When Cs1 Na2 O4 Sb1 (I$\bar{4}$2m, no. 121) is calculated with r2SCAN, the field gradient Vzz (Cs) is -1.88 ×10²¹ V/m², the field gradient's asymmetry (Cs) is 0.00, the quadrupole coupling size (Cs) is 0.156 MHz, the highest NQR line (Cs) is 0.033 MHz, the field gradient Vzz (Na) is 1.61 ×10²¹ V/m² and the field gradient's asymmetry (Na) is 0.00.

We ran r2SCAN+rVV10 on the Al2 In1 Sb3(010) surface (Cc, no. 9) and found that its surface ionization energy is 4.97 eV.

When In2 La1 Mg2 Zn2 (R$\bar{3}$m, no. 166) is calculated with r2SCAN, the resistivity times mean free path along worst axis is 41.1 ×10⁻¹⁶ Ω m².

When Co1 Hf1 La2 O6 (P2$_{1}$/c, no. 14) is calculated with r2SCAN+U, the shear modulus is 65.5 GPa, the Young's modulus is 173 GPa, the Poisson ratio is 0.32, the density is 7.65 g/cm³, the hydrostatic bulk modulus is 158 GPa and the universal anisotropy index is 0.17.

We ran optB88-vdW, Reuss's bound, as under hydrostatic pressure on Al3 H6 K1 O14 S2 (R$\bar{3}$m, no. 166) and found that its bulk modulus is 60 GPa.

We ran r2SCAN on Ca1 Pd1 Sn1 (Pnma, no. 62) and found that its density is 6.48 g/cm³, its energy above competing phases is -42 meV/atom, its cohesive energy is 3.99 eV/atom and its states at Fermi level is 0.37 per eV per atom.

We ran r2SCAN on Ga6 Mg1 Zn1 (P4/mmm, no. 123) and found that its unscreened plasma energy of free electrons is 9.50 eV, its least unscreened plasma energy over polarisations is 9.17 eV, its lowest plasmon is 13.70 eV, its plasmonic quality −ε1/ε2 at 633 nm is 2.7, its sunlight absorbed by an opaque piece is 9 % and its daylight through a 10 nm film is 9 %.

When As1 Nb3 S3 (P6$_{3}$/m, no. 176) is calculated with r2SCAN, the mean Bader basin volume (Nb) is 13.5 Å³, the mean Bader basin volume (As) is 20.6 Å³ and the mean Bader basin volume (S) is 24.3 Å³.

When As2 Ba1 Zr1 (R3m, no. 160) is calculated with r2SCAN+rVV10, the mean Bader charge (Ba) is 1.24 e, the mean Bader charge (Zr) is 1.82 e and the mean Bader charge (As) is -1.53 e.

When trigonal yttrium oxyfluoride is calculated with r2SCAN, the band edge's slope at 300 K (conduction edge at a fixed lattice) is -0.44 meV/K, the band edge's zero point shift (conduction edge at a fixed lattice) is -358 meV and the band edge's shift at 300 K (conduction edge at a fixed lattice) is -415 meV.

When Cl6 Li1 Pb2 Rb1 (R3, no. 146) is calculated with r2SCAN+rVV10, the energy above hull is 92 meV/atom, the cohesive energy is 3.34 eV/atom, the density is 4.03 g/cm³ and the formation energy with spin-orbit coupling is -1.629 eV/atom.

We ran r2SCAN on AlCrSe3 (Pnma) and found that its mean spins with what they induce (Cr) is 3 μB.

When Al1 Ba1 La3 Mg1 O8 (Pmc2$_{1}$, no. 26) is calculated with HSE06, the calculated band gap is 4.43 eV.

When cadmium germanium nitride (Pna2$_{1}$, no. 33) is calculated with r2SCAN, the volume is 13.1 Å³ per atom.

When Pd1 Rh2 Zr1 (P4/mmm, no. 123) is calculated with r2SCAN, the field gradient Vzz (Zr) is -0.54 ×10²¹ V/m², the field gradient's asymmetry (Zr) is 0.00, the quadrupole coupling size (Zr) is 2.32 MHz, the highest NQR line (Zr) is 0.695 MHz, the field gradient Vzz (Rh) is -4.74 ×10²¹ V/m² and the field gradient's asymmetry (Rh) is 0.15.

When La1 Pd1 Si1 (I4$_{1}$md, no. 109) is calculated with r2SCAN, the plasma energy (a) is 3.4 eV and the plasma energy (c) is 2.6 eV.

We ran r2SCAN+rVV10 on Ba6RhP2Cl3 (C2/m) and found that its nearest neighbours (Ba–Rh) is 3.05 Å, its nearest neighbours (Ba–P) is 3.15 Å and its nearest neighbours (Ba–Cl) is 3.33 Å.

When V$_\text{Ge}$ in Ge1 P4 Si1 Zn2 (I$\bar{4}$, no. 82) (in the growth that favours it most) is calculated with r2SCAN with HSE06 band edges (remark: further charges may be stable), the formation energy with Fermi level at valence band top (charge +2) is 1.40 eV, the formation energy with Fermi level at valence band top (charge +1) is 1.82 eV, the formation energy with Fermi level at valence band top (charge 0) is 2.57 eV, the formation energy with Fermi level at valence band top (charge -1) is 4.63 eV, the formation energy with Fermi level at valence band top (charge -2) is 5.87 eV and the formation energy with Fermi level at valence band top (charge -3) is 7.45 eV.

We ran r2SCAN on Am2 Ba1 S5 Zn1 (I4/mcm, no. 140) and found that its mean Bader basin volume (Ba) is 25.7 Å³, its mean Bader basin volume (Zn) is 12.3 Å³, its mean Bader basin volume (Am) is 19.5 Å³ and its mean Bader basin volume (S) is 26.0 Å³.

When Ag1 Cu1 Ga1 S4 Zn1 (I$\bar{4}$, no. 82) is calculated with r2SCAN+rVV10, the width of the clear window above the lowest plasmon is 0.85 eV, the width of the hyperbolic range of photon energy is 0.00 eV, the chroma C* is 9, the lightness L* is 43, the redness a* is -4 and the yellowness b* is -7.

We ran r2SCAN on Cr2 N1 Rh1 (R3m, no. 160) and found that its nearest neighbours (Cr–N) is 2.00 Å and its nearest neighbours (Cr–Rh) is 2.65 Å.

We ran r2SCAN on Cu3 Sn4 (R$\bar{3}$m, no. 166) and found that its shear modulus is 30.8 GPa, its Young's modulus is 82.1 GPa, its Poisson ratio is 0.33, its density is 7.87 g/cm³, its hydrostatic bulk modulus is 81.0 GPa and its universal anisotropy index is 0.21.

When the Ta$_\text{Hf}$-Sr$_\text{Hf}$ complex in HZO (Pc, no. 7) (an ordered alloy) is calculated with HSE06 (remark: the host may rearrange around Sr_Hf–Ta_Hf(+2); the host may rearrange around Sr_Hf(+2)), the binding energy (positive if they attract) (Fermi level at the host's own trapped hole's level) is -0.12 eV.

We ran r2SCAN+rVV10 on alpha-hafnium molybdate and found that its volume is 15.2 Å³ per atom.

When K2CuVSe4 (Fddd) is calculated with r2SCAN+rVV10, the shear modulus is 11 GPa and the Young's modulus is 30 GPa.

We ran r2SCAN on Ac2HgIO8 (C2/m) and found that its net magnetic moment is 0.08 μB per atom.

When Al2 N1 P1 (P3m1, no. 156) is calculated with r2SCAN, the formation energy is -0.86 eV per atom.

We ran r2SCAN+rVV10 on cubic GaAs(110) grown on cubic SiGe(110), coincidence cell 2 and found that its work of separation is 1.63 J/m², its shortest distance across is 2.40 Å and its interface dipole is -0.28 eV.

We ran r2SCAN on Ca1 Co1 N4 Nb2 (Cmcm, no. 63) and found that its formation energy is -1.05 eV per atom.

We ran r2SCAN+D3 on tungsten tetraboride (P6$_{3}$/mmc, no. 194) and found that its formation energy is -0.26 eV per atom.

When Ag1 Al2 Y5 (I4/mcm, no. 140) is calculated with r2SCAN, the electrons per atom (filled shells, Y 4d) is 2.0, the band centre from the Fermi level (filled shells, Y 4d) is -1.34 eV, the electrons per atom (filled shells, Ag 4d) is 9.7, the band centre from the Fermi level (filled shells, Ag 4d) is -4.99 eV, the electrons per atom (filled shells, Al 3p) is 2.5 and the band centre from the Fermi level (filled shells, Al 3p) is -1.71 eV.

When barium manganese arsenide (I4/mmm, no. 139) is calculated with r2SCAN, the largest spin moment within a sphere is 3.94 μB. Measurements on BaMn2As2 (I4/mmm) find an ordered moment of 3.9 μB (ThCr2Si2 type, for Mn).